First-principles data

ZnO (F-43m), temperature: 300 by Boltzmann equation in PET-MAD, on a structure that the potential relaxed and DFT didn't -> mean lattice thermal conductivity at 300 K by the Boltzmann equation in a learned potential 64.95 W/(m K), lattice thermal conductivity in its best direction at 300 K by the Boltzmann equation in a learned potential 64.95 W/(m K), lattice thermal conductivity in its worst direction at 300 K by the Boltzmann equation in a learned potential 64.95 W/(m K), ratio of the best direction's lattice thermal conductivity to the worst's at 300 K by the Boltzmann equation in a learned potential 1.00, mean lattice thermal conductivity with one isotope of each element at 300 K by the Boltzmann equation in a learned potential 73.20 W/(m K), mean width of the phonons, as a share of their frequency, at 300 K by the Boltzmann equation in a learned potential 0.63 % [experiment: ZnO (P63mc): thermal conductivity = 60 W/(m K) (300 K)]
spinel MgCo2O4, temperature: 300 by Boltzmann equation in PET-MAD, on a structure that the potential relaxed and DFT didn't -> mean lattice thermal conductivity at 300 K by the Boltzmann equation in a learned potential 73.74 W/(m K), lattice thermal conductivity in its best direction at 300 K by the Boltzmann equation in a learned potential 73.74 W/(m K), lattice thermal conductivity in its worst direction at 300 K by the Boltzmann equation in a learned potential 73.74 W/(m K), ratio of the best direction's lattice thermal conductivity to the worst's at 300 K by the Boltzmann equation in a learned potential 1.00, mean lattice thermal conductivity with one isotope of each element at 300 K by the Boltzmann equation in a learned potential 74.63 W/(m K), mean width of the phonons, as a share of their frequency, at 300 K by the Boltzmann equation in a learned potential 0.39 %
Al5BiAs4 (I-4m2, No. 119), temperature: 300 by Boltzmann equation in PET-MAD, on a structure that the potential relaxed and DFT didn't -> mean lattice thermal conductivity at 300 K by the Boltzmann equation in a learned potential 26.06 W/(m K), lattice thermal conductivity in its best direction at 300 K by the Boltzmann equation in a learned potential 31.49 W/(m K), lattice thermal conductivity in its worst direction at 300 K by the Boltzmann equation in a learned potential 15.20 W/(m K), ratio of the best direction's lattice thermal conductivity to the worst's at 300 K by the Boltzmann equation in a learned potential 2.07, mean lattice thermal conductivity with one isotope of each element at 300 K by the Boltzmann equation in a learned potential 26.06 W/(m K), mean width of the phonons, as a share of their frequency, at 300 K by the Boltzmann equation in a learned potential 0.36 %
ZnAlAsS (R3m, No. 160), temperature: 300 by Boltzmann equation in PET-MAD, on a structure that the potential relaxed and DFT didn't -> mean lattice thermal conductivity at 300 K by the Boltzmann equation in a learned potential 18.62 W/(m K), lattice thermal conductivity in its best direction at 300 K by the Boltzmann equation in a learned potential 19.08 W/(m K), lattice thermal conductivity in its worst direction at 300 K by the Boltzmann equation in a learned potential 18.39 W/(m K), ratio of the best direction's lattice thermal conductivity to the worst's at 300 K by the Boltzmann equation in a learned potential 1.04, mean lattice thermal conductivity with one isotope of each element at 300 K by the Boltzmann equation in a learned potential 19.26 W/(m K), mean width of the phonons, as a share of their frequency, at 300 K by the Boltzmann equation in a learned potential 0.92 %